Simulation summary

formula & symmetry & case & functional & result & expt. \\
\hline
trigonal strontium gold telluride Sr$_{5}$Au$_{4}$Te$_{3}$ & P-3m1, No. 164 & - & r2SCAN+rVV10 & density 7.14 g/cm³; energy above competing phases 47 meV/atom; cohesive energy 4.06 eV/atom; states at Fermi level 0.24 per eV per atom & - \\
NbCu2Ir & P4/mmm & - & PET-MAD-S 1.6 (machine-learned potential) & elastic constant C44 53.03 GPa; Poisson's ratio (Hill average) 0.386; longitudinal speed of sound in a polycrystal 4.488 km/s; transverse speed of sound in a polycrystal 1.937 km/s; elastic Debye temperature 269.8 K & - \\
cubic perovskite CsCaF$_{3}$ & Pm-3m, No. 221 & - & HSE06 & theoretical smallest direct gap 9.297 eV & - \\
tetragonal In$_{4}$P$_{3}$Sb & I-42m, No. 121 & - & GFN1-xTB (tight binding) & lowest optical phonon at the zone centre (negative if imaginary) 26.35 cm⁻¹ & - \\
triclinic CrReO$_{3}$F$_{3}$ & P1, No. 1 & - & r2SCAN+U & volume 12.6 Å³/atom & - \\
Be2SiS4 & I-42m & compare: mixture & PBEsol & volume in PBEsol 16.63 Å³ per atom; formation energy in PBEsol -0.881 eV per atom & - \\
TiMn2 & R-3m & double counting: fixed, kelvin: 300 & PBEsol+DMFT at 300 K with a fixed double counting, paramagnetic & paramagnet's gap by DMFT 0.0 eV; mass enhancement by DMFT 2.1; electronic heat capacity coefficient γ by DMFT, per formula unit 31.8 mJ/(mol K²); paramagnet's largest lasting local moment along one axis by DMFT 0.8 μB; largest instantaneous local moment along one axis by DMFT 2.27 μB & - \\
tetragonal RbGa$_{3}$ intermetallic & I-4m2, No. 119 & - & PBE & lattice constant a 6.432 Å; lattice constant c 15.24 Å; density 4.657 g/cm³; mean distance to the nearest neighbour 2.851 Å; shortest distance from Ga to its first shell of neighbours 2.501 Å; longest distance from Ga to its first shell of neighbours 2.854 Å & a = 6.315 Å (single crystal, single-crystal X-ray diffraction) \\
tetragonal titanium molybdenum germanide TiMoGe$_{4}$ & P4/mmm, No. 123 & - & PBEsol & resistivity from phonons at 300 K (in the basal plane) 17.92 μΩ cm; resistivity from phonons at 300 K (along c) 28.25 μΩ cm; electron-phonon coupling constant λ 0.323; electrons' mean free path at 300 K 8.534 nm & - \\
KAg2Sb & P21/m & - & PBEsol & theoretical band gap 0.00 eV & - \\
tetragonal Pd$_{8}$Ag$_{2}$CAs & P4/mmm, No. 123 & - & r2SCAN & volume 15.2 Å³/atom & - \\
monoclinic lanthanum copper indium oxide LaCu$_{2}$InO$_{4}$ & C2/m, No. 12 & N atom occupying an O lattice site (2-fold site), under +2% of biaxial strain in the (001) plane (on the ordered crystal's own axes), 6.25% N & PBE & net spin moment of the cell 1 μB; largest spin moment on one atom 0.316 μB & - \\
triclinic Hg$_{3}$(BO$_{3}$)$_{2}$ & P-1, No. 2 & - & r2SCAN+rVV10 & magnetic moment 0.00 μB/atom & - \\
tetragonal palladium nickel silicide PdNiSi$_{4}$ & P4/mmm, No. 123 & - & PBE & lowest optical phonon at the zone centre (negative if imaginary) 97.71 cm⁻¹ & - \\
tetragonal rubidium nickel phosphide Rb$_{2}$NiP$_{2}$ & I4/m, No. 87 & - & r2SCAN & density 2.71 g/cm³; energy above competing phases 117 meV/atom; cohesive energy 3.03 eV/atom & - \\
hexagonal yttrium hafnium nitride YHf$_{3}$N$_{4}$ & P6$_{3}$/mmc, No. 194 & - & r2SCAN & density 11.56 g/cm³; energy above competing phases 17 meV/atom; cohesive energy 7.23 eV/atom; states at Fermi level 0.24 per eV per atom & - \\